[HSE06, of the electrons alone, at long wavelengths] titanyl fluoride (TiOF2) [Pm, #6]: optical refractive index = 1.727, n_max − n_min = 0.341
[DFT-PBEsol] LiTaF6 [R-3]: calculated density = 4.262 g/cm³, average nearest-neighbour interatomic distance = 1.924 angstrom, lattice parameter along the a axis = 5.473 angstrom, unit-cell edge length c = 13.60 angstrom, average nearest-neighbor distance at the 6-coordinate Ta site = 1.911 angstrom; vs experimental value: a = 5.32, c = 13.618 Å (299 K, synchrotron powder XRD)